First-principles data

Calculations on V15Mn [Cmmm] with r2SCAN yield a resistivity × MFP, worst axis of 9.85 ×10⁻¹⁶ Ω m² and a transport spin polarization Pt of 14 %.
With r2SCAN, we obtain for VFeRhGa [F-43m] a fractional change in magnetic moment per fractional change in volume of 1.78 and a K of 195 GPa.
With r2SCAN, we obtain for Mg2Cu2AgZn5 [P4/mbm] a Cu 3d PDOS at EF (states/eV/Cu atom) of 0.053, an Ag 4d PDOS at EF (states/eV/Ag atom) of 0.067 and a Zn 3d PDOS at EF (states/eV/Zn atom) of 0.007.
Calculations on CdBeSSe [Pmn21] (+1.6% biaxial strain in the (001) plane) with PBEsol yield a frequency of the lowest Γ-point optical mode (negative values denote imaginary frequencies) of 46.96 cm⁻¹, a mean high-frequency relative permittivity of 6.327 and a mean long-wavelength refractive index of 2.515.
With r2SCAN, we obtain for CrCoRuGe [F-43m] a net magnetization of 0.76 μB per atom.
Calculations on iridarsenite (IrAs2) [P21/c] with PBEsol yield a cell volume per atom of 17.4 Å3/atom. Experiment gives it a volume of 17.34 Å³/atom (diffraction).
Calculations on the α-PrB3O6 (10-1) surface (terminated by 2 O, with B beneath, from the bulk band edges) with HSE06 (remark: 4f levels left out) yield a surface electron affinity (EA) of 0.47 eV.
Calculations on AgZnGa2 [P4/mmm] with r2SCAN yield an interband ε2 at 3 eV of 7.9 and an interband ε2 at 5 eV of 2.3.
With r2SCAN, we obtain for ZrMo2O8 [P-3m1] a per-atom electron population of the occupied Zr(4d) states of 1.6, a mean energy of the filled zirconium 4d states measured from the valence band edge of -2.97 eV, a per-atom electron population of the occupied Mo(4d) states of 3.4, a mean energy of the filled molybdenum 4d states measured from the valence band edge of -3.42 eV, a per-atom electron population of the occupied O(2p) states of 4.7 and a mean energy of the filled oxygen 2p states measured from the valence band edge of -1.75 eV.
With r2SCAN, we obtain for ZrSi2GeO8 [Cm] a mean Si-site bond distance (CN = 6) of 1.832 Å.
Calculations on Ti3Ga2N [P4132] with r2SCAN yield a CIE 1976 lightness of 76, a CIELAB a* of -3, a b* of 2 and a C* of 4.
Calculations on RbMgScBr6 [P-31c] with r2SCAN+rVV10 yield a F_vib(50 K) of 21 meV atom⁻¹, a F_vib(100 K) of 13 meV atom⁻¹, a F_vib(200 K) of -17 meV atom⁻¹, a F_vib(298 K) of -58 meV atom⁻¹, a F_vib(600 K) of -227 meV atom⁻¹ and a F_vib(1000 K) of -512 meV atom⁻¹.
Calculations on Ge2SnSSe2 [Imm2] with r2SCAN yield a cell volume per atom of 24.3 Å3/atom.
With HSE06, we obtain for a vacancy of O next to interstitial H in HfSiO4 [I41/amd] (remark: the atom fills the vacancy) a binding energy (energy cost of separating the pair) for V_O⁰ + H_i¹⁺ → (V_O-H_i)¹⁺ of 2.08 eV.
With r2SCAN+rVV10, we obtain for PdO2 [Pa-3] a cell volume per atom of 9.7 Å3/atom.
With r2SCAN with HSE06 band edges, we obtain for Zn on S's site in Zn4BeS5 [I-4m2] (site 2c at 0 0.5 0.25, in the growth that favours it most) a defect formation energy at the valence band maximum (q = -2) of 9.55 eV and a defect formation energy at the valence band maximum (q = -3) of 14.10 eV.
With r2SCAN+rVV10 with HSE06 band edges, we obtain for a Ge(111) [Fd-3m]/Mg2Si(111) [Fm-3m] junction a barrier height for holes going from Ge to Mg2Si of 0.51 eV and a barrier height for electrons going from Mg2Si to Ge of 0.64 eV.
Calculations on YNi2RhGa4 [R-3m] with r2SCAN yield an interband ε2 at 0.5 eV of 52, an interband ε2 at 0.75 eV of 58, an interband ε2 at 1 eV of 34, an interband ε2 at 1.25 eV of 25, an interband ε2 at 1.5 eV of 19 and an interband ε2 at 2 eV of 15.
Calculations on Ba5Y8Mn4O21 [I4/m] with r2SCAN+U yield a one-dimensional r.m.s. amplitude of vibration of barium atoms at 298 K of 0.087 Å, a one-dimensional r.m.s. amplitude of vibration of yttrium atoms at 298 K of 0.065 Å, a one-dimensional r.m.s. amplitude of vibration of manganese atoms at 298 K of 0.072 Å and a one-dimensional r.m.s. amplitude of vibration of oxygen atoms at 298 K of 0.088 Å.
With PBEsol, we obtain for Na2ZnO2 [I4/mmm] a total (electronic + ionic) dielectric constant of 6.5.
With r2SCAN, we obtain for YMnCuSi2 [I-4m2] a spin-wave bandwidth of 160 meV.
With HSE06, we obtain for LaSe2 [P21/c] a calculated minimum direct band gap of 1.30 eV and a calculated Eg (with SOC) of 0.72 eV. When LaSe2 (P21/c) is measured, the band gap is 1.06 eV (film, optical transmission).
Calculations on Tl4O2(CO2) [P-3m1] with r2SCAN yield a cell volume per atom of 24.1 Å3/atom.
With r2SCAN+U, we obtain for Bi12FeO20 [I222] an electric field gradient Vzz at Fe of 1.66 ×10²¹ V/m² and a η of the EFG at Fe of 0.36.